How well do first-principles methods describe MgV2O6 (C2/m)?

Formation energy. Calculations give -2.538 eV/atom with HSE, -2.681 eV/atom with mBEEF, -2.554 eV/atom with PBE0, -2.664 eV/atom with r²SCAN, -2.527 eV/atom with GGA-PBEsol, -2.425 eV/atom with GGA-PBE, -2.69 eV/atom with SCAN, -2.721 eV/atom with r2SCAN+rVV10, -2.575 eV/atom with AM05, -2.506 eV/atom with RPA@r2SCAN, -2.703 eV/atom with rSCAN, -2.802 eV/atom with DFT-LDA and -2.578 eV/atom with HSEsol. Experiment gives -2200.5 kJ/mol, or -2.5341 eV/atom (formation enthalpy, 298 K), -526.19 kcal/mol, or -2.5353 eV/atom (formation enthalpy, 298 K), -2200 kJ/mol, or -2.534 eV/atom (formation enthalpy, 298 K, Kubaschewski's thermochemical tables) and -2202 kJ/mol, or -2.536 eV/atom (formation enthalpy, 298 K).

Heat capacity at 300 K. Calculations give 164.1 J/(K mol MgV2O6) with GGA-PBEsol. In the lab it is 156.35 J/(mol K) (heat capacity, 298 K), 39.47 cal/(mol K) (heat capacity, 298 K) and 165.5 J/(mol K) (heat capacity, 295.95 K).

Highest zone-center phonon (calculated without LO-TO splitting). Calculations give 991.2 cm⁻¹ with MACE-MPA-0 (machine-learned potential), 1002 cm⁻¹ with GGA-PBEsol, 1057 cm⁻¹ with HSE, 1015 cm⁻¹ with r²SCAN, 961.1 cm⁻¹ with PET-OMat-S (machine-learned potential) and 998.3 cm⁻¹ with AM05. Experiment gives 922 cm⁻¹ (monoclinic brannerite-type, powder, 300 K, Raman) and 925 cm⁻¹ (powder, Raman).

Entropy at 300 K. Calculations give 170.7 J/(K mol MgV2O6) with GGA-PBEsol. In the lab it is 160.7 J/(mol K) (standard entropy, 298 K), 161 J/(mol K) (standard entropy, 298 K), 160.8 J/(mol K) (standard entropy, 298 K) and 160.6 J/(mol K) (standard entropy, 298 K).

Volume. Calculations give 10.47 Å³/atom with DFT-LDA, 13.23 Å³/atom with HSE, 13.82 Å³/atom with PET-OMat-S (machine-learned potential), 13.71 Å³/atom with GGA-PBE, 10.85 Å³/atom with r2SCAN+rVV10, 12.62 Å³/atom with PET-MAD-S 1.6+D3(BJ) (machine-learned potential), 13.17 Å³/atom with GGA-PBEsol, 13.16 Å³/atom with PBEsol+U, 13.76 Å³/atom with vdW-DF, 12.96 Å³/atom with r²SCAN, 13.25 Å³/atom with PET-MAD-S 1.6 (machine-learned potential), 12.78 Å³/atom with r2SCANh, 13.22 Å³/atom with PBE0 and 13.98 Å³/atom with SevenNet-0 (machine-learned potential). Measurements give 11.28 Å³/atom (diffraction).